compound  symmetry  case  observed  method  calculated energy band gap [eV]
Pt2YLa  Amm2, orthorhombic  -  -  DFT-PBEsol  0.0
MnCuNaCl6  P312, trigonal  -  -  hybrid DFT (HSE06)  0.6
Sr6PoSe5  C2/m, monoclinic  -  -  r2SCAN+rVV10  2.3
InSn4AuSb4  P2, monoclinic  -0.5% [001] uniaxial strain  -  hybrid DFT (HSE06)  0.0
C17H12BrNO  P-1, triclinic  -  -  hybrid DFT (HSE06)  3.5
diantimony pentoxide  Fdd2, orthorhombic  (001) biaxial strain, ε = +2%  Sb2O5 (phase not stated): band gap 3.0 eV (anodic passive film on the metal)  hybrid DFT (HSE06)  2.5
Ta2PdSe2S4  C2/m  -  -  hybrid DFT (HSE06)  0.4
PtCoLiS4  Imma, orthorhombic  -  -  hybrid DFT (HSE06)  1.6
(010)-oriented PbCs2SbH surface  P21/m, monoclinic  7.0 Å thick layer  -  PBEsol+D3(BJ)  0.9
In2Te  C2/m, monoclinic  -  -  hybrid DFT (HSE06)  0.0
GaCuSeTe  I212121, orthorhombic  (100) biaxial strain, ε = +1.6%  GaCuSeTe (I-42d): band gap 1.4 eV (film, optical transmittance and reflectance)  PBEsol+D3(BJ)+U  0.4
NpK2O2Br4  C2/m, monoclinic  -  -  hybrid DFT (HSE06)  2.9
Ga2Co2Se5  P-3m1, trigonal  P = 4.5 GPa  -  hybrid DFT (HSE06)  0.0
PbTeSe3  Pnma, orthorhombic  -  -  hybrid DFT (HSE06)  1.3
Zn2Ca2S3Se  Pm, monoclinic  -  -  HISS+SOC  3.0
double perovskite YBa2SbO6  -  -  -  hybrid DFT (HSE06)  5.8